Compound & Space group & lab value & Functional & Bulk modulus in the random-phase approximation [GPa] \\
\hline
Si3Te2S & P-3m1 & - & the RPA on the bulk modulus (on r²SCAN's orbitals) & 58.4 \\
Fe3Al2Si3 & P-1 & bulk modulus 152 GPa (polycrystal, 98% dense, ultrasonic sound velocities) & the RPA on the bulk modulus (on r²SCAN's orbitals) & 166 \\